Values from experiment

Experiment gives Sr11Ge4N6 (P4/nbm, Z = 2, 173 K, diffraction) a unit cell volume of 989.5 Å³.

Experiment gives HgS (α, cinnabar, P3121, Z = 3) a unit cell volume of 141.6 Å³.

Experiment gives URe2 (P63/mmc, Z = 4, diffraction) a unit cell volume of 218.8 Å³.

Experiment gives Sr3Fe2F2O5 (I4/mmm, Z = 2, powder XRD) a unit cell volume of 326.6 Å³.

Experiment gives Mn4N (Fe4N type, Pm-3m, 5 atoms per cell, N-rich limit of homogeneity range) a unit cell volume of 57.87 Å³.

Experiments find that GdTlS2 (R-3m, hexagonal axes, 12 atoms per cell, polycrystal, X-ray diffraction) has a unit cell volume of 318.6 Å³.

Experiments find that EuMgPd (Pnma, 12 atoms per cell, diffraction) has a unit cell volume of 287.5 Å³.

Experiment gives Dy2Ge5Ru3 (P4/mnc, 40 atoms per cell, 298 K, diffraction) a unit cell volume of 680.2 Å³.

Experiments find that Na3Al2Li3F12 (garnet, Ia-3d, Z = 8) has a unit cell volume of 1798 Å³.

Experiments find that Ag2Te (high hessite, Fm-3m, 12 atoms per cell, cubic high-temperature form) has a unit cell volume of 283.6 Å³.

Experiment gives Ni3Sn (P63/mmc, 8 atoms per cell, diffraction) a unit cell volume of 102 Å³.

Experiments find that Sb2Pb2O7 (Ima2, Z = 4, diffraction) has a unit cell volume of 613.1 Å³.

Experiment gives Ti5Ge3 (P63/mcm, 16 atoms per cell, polycrystal, powder XRD) a unit cell volume of 258.2 Å³.

Experiments find that Ca4Mn3(BO3)3(CO3)O3 (gaudefroyite, P63, 52 atoms per cell) has a unit cell volume of 574.1 Å³.

Experiments find that ZrTc2 (P63/mmc, 12 atoms per cell, diffraction) has a unit cell volume of 204.1 Å³.

Experiments find that VH14C5Se2N2O7 (P21, Z = 2, 100 K, diffraction) has a unit cell volume of 602.5 Å³.